Simulation summary

Crystal & Symmetry & Case & Method & Result & experimental value \\
\hline
Sn$_2$GeSi$_3$N$_8$ & Pm, monoclinic & - & DFT (PBE) & cell parameter a 7.983 Å; lattice parameter b 3.116 Å; unit-cell parameter c 8.128 Å; density ρ 4.710 g/cc; mean NN distance 1.815 Å; interaxial angle β in the conventional cell 118.0 degrees & - \\
Hf3TiC4 & Pmmm & Mo substituting for Ti, 1 in 4 & DFT (PBEsol) & cell parameter a 3.209 Å; lattice parameter b 4.542 Å; unit-cell parameter c 6.416 Å; average distance from the impurity site to the 6 nearest atoms 2.229 Å; relative change in mean atomic volume -0.238 % & - \\
Al$_2$BP$_3$ & P3m1, trigonal & - & DFT (PBEsol) & cell parameter a 3.635 Å; unit-cell parameter c 9.134 Å; density ρ 2.506 g/cc; mean NN distance 2.167 Å; shortest B–neighbor distance in the first coordination shell 1.966 Å; longest center-to-vertex distance in the B coordination polyhedron 2.182 Å & - \\
rock-salt CaO & Fm-3m & at 4 GPa & DFT (PBEsol) & cell parameter a 4.718 Å; density ρ 3.548 g/cc; mean NN distance 2.359 Å; shortest O–neighbor distance in the first coordination shell 2.359 Å; longest center-to-vertex distance in the O coordination polyhedron 2.359 Å; change in cell volume -3.162 % & CaO (Fm-3m) at ambient pressure: density = 3.32 g/cm³ (293 K, approximate); CaO (cubic, Fm-3m) at ambient pressure: a = 4.811 Å \\
β-cristobalite SiO$_2$ & I$\bar{4}$2d, tetragonal & +0.75% biaxial strain in the (001) plane & DFT (r2SCAN) & cell parameter a 5.002 Å; unit-cell parameter c 7.306 Å; density ρ 2.183 g/cc; mean NN distance 1.613 Å; shortest Si–neighbor distance in the first coordination shell 1.613 Å; longest center-to-vertex distance in the Si coordination polyhedron 1.613 Å & unstrained SiO2 (hexagonal quartz-like): density = 2.65 g/cm³; unstrained SiO2 (β-cristobalite, I-42d): a = 5.07, c = 7.17 Å \\
wurtzite AlN & P63mc & -2% biaxial strain in the (0001) plane & DFT (PBEsol) & cell parameter a 3.051 Å; unit-cell parameter c 5.039 Å; density ρ 3.352 g/cc; mean NN distance 1.869 Å; shortest Al–neighbor distance in the first coordination shell 1.869 Å; longest center-to-vertex distance in the Al coordination polyhedron 1.895 Å & unstrained AlN (wurtzite, P63mc): a = 3.11, c = 4.98 Å (300 K), density = 3.25 g/cm³ (300 K) \\
Y$_2$C & R$\bar{3}$m, rhombohedral & +3% biaxial strain in the (0001) plane & DFT (PBEsol) & cell parameter a 3.669 Å; unit-cell parameter c 18.04 Å; density ρ 4.497 g/cc; mean NN distance 2.494 Å; shortest Y–neighbor distance in the first coordination shell 2.494 Å; longest center-to-vertex distance in the Y coordination polyhedron 2.494 Å & unstrained Y2C (R-3m): a = 3.625, c = 17.964 Å (diffraction) \\
InGaPAs & R3m, rhombohedral & - & DFT (PBEsol) & cell parameter a 4.081 Å; unit-cell parameter c 20.00 Å; density ρ 5.017 g/cc; mean NN distance 2.427 Å & - \\